{"formula": "GaPt6Fe5", "sg": "Immm, No. 71", "xc": "DFT (r2SCAN)", "field gradient Vzz (Ga) [×10²¹ V/m²]": 1.90, "field gradient's asymmetry (Ga)": 0.57, "quadrupole coupling size (Ga) [MHz]": 7.87, "highest NQR line (Ga) [MHz]": 4.14}
{"formula": "CuCoSrGe2", "sg": "I-4m2, No. 119", "xc": "DFT (r2SCAN)", "quadrupole coupling size (Co) [MHz]": 57.3, "highest NQR line (Co) [MHz]": 12.3, "field gradient Vzz (Cu) [×10²¹ V/m²]": 0.51, "field gradient's asymmetry (Cu)": 0.58, "quadrupole coupling size (Cu) [MHz]": 2.71, "highest NQR line (Cu) [MHz]": 1.43}
{"formula": "Zn9Ir2Ca3", "sg": "Immm, No. 71", "xc": "DFT (r2SCAN)", "elastic constant (C11) [GPa]": 141, "elastic constant (C12) [GPa]": 42.6, "elastic constant (C13) [GPa]": 71.3, "elastic constant (C22) [GPa]": 108, "elastic constant (C23) [GPa]": 45.8, "elastic constant (C33) [GPa]": 104}
{"formula": "Rb3BrClF", "sg": "P21/m, No. 11", "xc": "r2SCAN+rVV10", "calculated least direct gap [eV]": 5.18}
{"formula": "HfCs2Br4Cl2", "sg": "C2/m, No. 12", "xc": "r2SCAN+rVV10", "quadrupole coupling size (Hf) [MHz]": 898, "highest NQR line (Hf) [MHz]": 192, "field gradient Vzz (Br) [×10²¹ V/m²]": 15.4, "field gradient's asymmetry (Br)": 0.23, "quadrupole coupling size (Br) [MHz]": 115, "highest NQR line (Br) [MHz]": 58.1}
{"formula": "Au2ScLa", "sg": "P4/mmm, No. 123", "xc": "DFT (r2SCAN)", "absorption of a small sphere in water (400 to 700 nm) [μm²/μm³]": 24, "absorption of a small sphere in water (700 to 1350 nm) [μm²/μm³]": 6.9}
{"formula": "Mo3Te2Se2S2(0001) surface", "sg": "P3m1, No. 156", "case": "Se termination above Mo, Se and S and, on the other side, Te termination above Mo, Te and S", "xc": "r2SCAN+rVV10", "mean surface energy [J/m²]": 0.13, "cleavage energy [meV/Å²]": 16.8, "mean tensile surface stress averaged over directions [N/m]": 0.0}
{"formula": "In3Y9N2", "sg": "P-3m1, No. 164", "xc": "DFT (r2SCAN)", "bulk modulus [GPa]": 72}
{"formula": "ScFeCsSe3", "sg": "Cmcm, No. 63", "xc": "r2SCAN+rVV10", "mean Bader charge (Cs) [e]": 0.80, "mean Bader charge (Fe) [e]": 0.86, "mean Bader charge (Sc) [e]": 1.78, "mean Bader charge (Se) [e]": -1.15}
{"formula": "Al3CsP6O20", "sg": "Aea2, No. 41", "xc": "DFT (r2SCAN)", "energy above hull [meV/atom]": 4, "cohesive energy [eV/atom]": 5.63, "density [g/cm³]": 2.92}
{"formula": "CsCl-type CoTi", "expt.": "bulk modulus 154 GPa", "xc": "r2SCAN+D4", "bulk modulus [GPa]": 164}
{"formula": "Cd3SnS3Te", "sg": "R3m", "xc": "DFT (r2SCAN)", "volume [Å³ per atom]": 28.4}
{"formula": "Sn5S2Te3", "sg": "Cm, No. 8", "case": "+2% (001) biaxial strain", "xc": "DFT (r2SCAN)", "volume [Å³ per atom]": 30.6}
{"formula": "ZnIn3AsSe4", "sg": "P1", "xc": "r2SCAN+rVV10", "energy above hull [meV/atom]": 6, "cohesive energy [eV/atom]": 3.26, "density [g/cm³]": 5.42}
{"formula": "VGe2", "sg": "P6222, No. 180", "xc": "DFT (r2SCAN)", "formation energy [eV per atom]": -0.13}
{"formula": "CuCs2Cl4", "sg": "Pnma, No. 62", "expt.": "CuCs2Cl4 (I4/mmm): saturation moment per atom 0.1457 μB (along c, 2 K, magnetometry)", "xc": "r2SCAN+U+rVV10", "magnetic moment [μB per atom]": 0.07}
{"formula": "Tl4La3YS8", "sg": "R-3m", "xc": "r2SCAN+rVV10", "hole mass (in the ab plane) [m_e]": 0.61, "hole mass (along c) [m_e]": 0.27}
{"formula": "PaCa3Na2Te6", "sg": "C2/m, No. 12", "xc": "r2SCAN+rVV10", "mean Bader charge (Na) [e]": 0.85, "mean Bader charge (Ca) [e]": 1.47, "mean Bader charge (Pa) [e]": 1.95, "mean Bader charge (Te) [e]": -1.35}
{"formula": "NbAuSe2", "sg": "P63/mmc, No. 194", "xc": "DFT (r2SCAN)", "states at the Fermi level [per eV per atom]": 0.10}
{"formula": "SnHfS4", "sg": "P2/m, No. 10", "xc": "hybrid DFT (HSE06)", "electronic permittivity": 6.89, "refractive index": 2.62, "birefringence": 0.690, "reflectance below the gap": 0.201, "electronic polarisability [Å³ per formula unit]": 21.8}
{"formula": "GaNbF6", "sg": "R-3", "case": "electrons", "xc": "r2SCAN+SOC", "remark": "The electrons are so heavy that they may hop rather than move in bands, which the calculation assumes", "Seebeck coefficient at 300 K (doping 1e+18 per cm³) [μV/K]": -782, "Seebeck coefficient at 300 K (doping 1e+19 per cm³) [μV/K]": -584, "Seebeck coefficient at 300 K (doping 1e+20 per cm³) [μV/K]": -386, "Seebeck coefficient at 300 K (doping 1e+21 per cm³) [μV/K]": -192}
{"formula": "monoclinic Ga2CaO4", "expt.": "volume 13.29 Å³/atom (diffraction)", "xc": "DFT (r2SCAN)", "volume [Å³ per atom]": 13.2}
{"formula": "HfLa2MgO6", "sg": "R-3, No. 148", "xc": "DFT (r2SCAN)", "volume [Å³ per atom]": 13.0}
{"formula": "Y2O6Se", "sg": "I41/acd, No. 142", "xc": "hybrid DFT (HSE06)", "calculated least direct gap [eV]": 4.82, "calculated band gap with spin-orbit coupling [eV]": 4.75}